DFT results

AlIr2Zr (space group I4/mmm, no. 139)
functional: DFT (r2SCAN)
bulk modulus: 227 GPa

AcCl8Fe2 (space group P-1, no. 2)
functional: r2SCAN+U+rVV10
distance to the convex hull: 81 meV/atom
density ρ: 3.49 g/cm^3
ΔEf with SOC: -1.678 eV/atom

3C-SiC (space group F-43m), B on C's site next to B on C's site
functional: DFT (r2SCAN)
Eb for B_C⁰ + B_C⁺ → (B_C–B_C)⁺ (> 0 is attractive): 0.85 eV
Eb for B_C⁰ + B_C⁰ → (B_C–B_C)⁰ (> 0 is attractive): 0.86 eV
Eb for B_C⁻ + B_C⁰ → (B_C–B_C)⁻ (> 0 is attractive): 0.49 eV
Eb for B_C⁻ + B_C⁻ → (B_C–B_C)²⁻ (> 0 is attractive): -0.46 eV

AlCu2GaTe4 (space group I-4, no. 82), free holes
functional: HSE06 + SOC
thermoelectric power at 600 K and a carrier density of 1e+18 cm⁻³: 541 μV/K
thermoelectric power at 600 K and a carrier density of 1e+19 cm⁻³: 345 μV/K
thermoelectric power at 600 K and a carrier density of 1e+20 cm⁻³: 166 μV/K
thermoelectric power at 600 K and a carrier density of 1e+21 cm⁻³: 62 μV/K

Cr5InSe8 (space group Cm, no. 8), (40-1) surface, outermost layer Se, subsurface Cr, Se, 2 Se, Cr and In, from the bulk band edges
functional: DFT (r2SCAN)
surface EA: 5.15 eV

BiBr6InNa2 (space group R3, no. 146)
functional: r2SCAN+rVV10 shifted to the HSE06 gap
threshold energy for direct absorption of 1 per micrometer: 3.02 eV
calculated optical absorption onset relative to Eg: 0.07 eV
threshold energy for direct absorption of 10 per micrometer: 3.15 eV
direct absorption coefficient at 589 nm: 0.00 per μm
maximum theoretical PV efficiency for a 0.5-micrometer-thick absorber (direct absorption only): 4.2 %

Ti4Mn3Cu (space group Pmmm)
functional: DFT (r2SCAN)
L*: 73
colour parameter a*: 2
b*: 4
CIELAB chroma: 4

Al2MnO4 spinel (space group Fd-3m, no. 227)
functional: DFT (r2SCAN)
bulk modulus: 200 GPa
observed: bulk modulus = 200 GPa (single crystal, Brillouin scattering)

LaPRh (space group I41md, no. 109)
functional: DFT (r2SCAN)
Fermi-level density of states: 0.49 per eV per atom

HfLaO5Sc (space group Cc, no. 9)
functional: DFT (r2SCAN)
enthalpy of formation: -3.60 eV/atom

Cl3FRb2V (space group Immm, no. 71)
functional: hybrid DFT (HSE06)
remark: not the ground state
longest F bond length in the first coordination shell: 2.114 Å

Cs2CuF6Rh (space group Fm-3m, no. 225)
functional: DFT (r2SCAN)
median photon energy of the optical transitions: 1.403 eV

CuLaOS (space group P4/nmm, no. 129), Mg-for-Cu substitution, in the growth limit that most favours this defect
functional: r2SCAN with HSE06 band edges
remark: further charges may be stable
E_form at the VBM (q = +1): 0.49 eV
E_form at the VBM (q = -1): 5.50 eV

Co5FeS8 (space group F-43m, no. 216), for T = 600 K
functional: DFT (r2SCAN)
3rd-order/2nd-order force ratio in percent for thermal displacements with classical statistics: 24
percent of heat-carrying phonon scattering due to four-phonon processes: 8
percentage of κ_lat carried by phonon coherences: 4

Ag4CuRh (space group Pmmm, no. 47)
functional: DFT (r2SCAN)
density of states N(E) averaged over approximately EF ± 0.2 eV: 0.453 states/eV per atom
spin polarization P close to the Fermi level: -33.19 %
G_VRH: 36.62 GPa
polycrystalline Young's modulus (Hill): 100.3 GPa
largest atomic spin magnetic moment: 0.738 Bohr magnetons
VRH Poisson's ratio: 0.369

LiIO3 (space group P63), +1.6% biaxial strain in the (0001) plane, other dimensions held
functional: HSE06+BSE
lowest direct exciton binding energy: 1.282 eV
EX (lowest bright state): 4.133 eV
n at 589 nm including e–h interaction: 2.044
observed: unstrained LiIO3 (P63): refractive index = 1.86 (single crystal)

Mn3O8Zn2 (space group C2/m, no. 12)
functional: r2SCAN+U
Zn phonon band center: 176 cm-1
Mn phonon band center: 348 cm-1
O phonon band center: 483 cm-1

Br4In2KNa (space group P2/m, no. 10)
functional: r2SCAN+rVV10
valence-band separation Ev1 − Ev2: 0.45 eV

Au4Sc5Sn (space group P4/mmm, no. 123)
functional: DFT (r2SCAN)
Sc 3d contribution to N(EF) in states per eV per Sc atom: 0.95
Au 5d contribution to N(EF) in states per eV per Au atom: 0.095
Sn 5s contribution to N(EF) in states per eV per Sn atom: 0.062
Sn 5p contribution to N(EF) in states per eV per Sn atom: 0.23

Co4Si3Zn (space group R3, no. 146)
functional: DFT (r2SCAN)
net magnetization: 0.27 μ_B/atom

In8La2Sn (space group P4/mmm, no. 123)
functional: DFT (r2SCAN)
spectral reflectance R(λ) at 450 nm: 69 %
spectral reflectance R(λ) at 550 nm: 71 %
spectral reflectance R(λ) at 633 nm: 73 %
spectral reflectance R(λ) at 650 nm: 73 %

AlMn2Pd4Sn (space group R-3m, no. 166)
functional: Meep, on r2SCAN
WGP extinction ratio at 248 nm: 28.0 dB
transmittance of the wire-grid polariser at a wavelength of 248 nm: 45 %

1L-MgPSe3/1L-SiH
functional: r2SCAN+rVV10
interlayer adhesion energy: 8.14 meV/Å^2
d_interlayer: 2.821 Å
interfacial dipole: -0.012 eV

B (space group Pnnm), Al on B's site, site 4g at 0.33 0.98 0, in the growth that favours it most
functional: r2SCAN with HSE06 band edges
E_form at the VBM (q = +2): 0.67 eV
E_form at the VBM (q = +1): 1.26 eV
E_form at the VBM (q = 0): 2.19 eV